Computed values

tetragonal AlAgNi [I4mm]
functional: PET-OMat-S (machine-learned potential)
remark: without LO-TO splitting
highest optical phonon frequency at Γ: 291 cm-1

tetragonal InGa2N3 [I-4m2]
functional: GGA-PBEsol
remark: without LO-TO splitting
highest optical phonon frequency at Γ: 644 cm-1

tetragonal Zn2MgSeTe2 [I-4m2]
functional: PET-OMat-S+D3(BJ) (machine-learned potential)
remark: without LO-TO splitting
highest optical phonon frequency at Γ: 306 cm-1

tetragonal Al5Pt [P4/mmm]
functional: GGA-PBEsol
remark: without LO-TO splitting
highest optical phonon frequency at Γ: 317 cm-1

InGaNAs [R3m]
functional: PET-OMat-S (machine-learned potential)
remark: without LO-TO splitting
highest optical phonon frequency at Γ: 487 cm-1

TiNbO3N [P-1]
functional: r²SCAN
remark: without LO-TO splitting
highest optical phonon frequency at Γ: 809 cm-1

rock-salt CsBr [Fm-3m]
functional: GGA-PBEsol
remark: without LO-TO splitting
highest optical phonon frequency at Γ: 72 cm-1
observed: CsBr (Pm-3m): highest zone-centre phonon 76.39 cm⁻¹ (measured phonon dispersion)

hexagonal LiO [P63/mmc]
functional: GGA-PBEsol
remark: without LO-TO splitting
highest optical phonon frequency at Γ: 829 cm-1
observed: highest zone-centre phonon 788 cm⁻¹ (powder, Raman)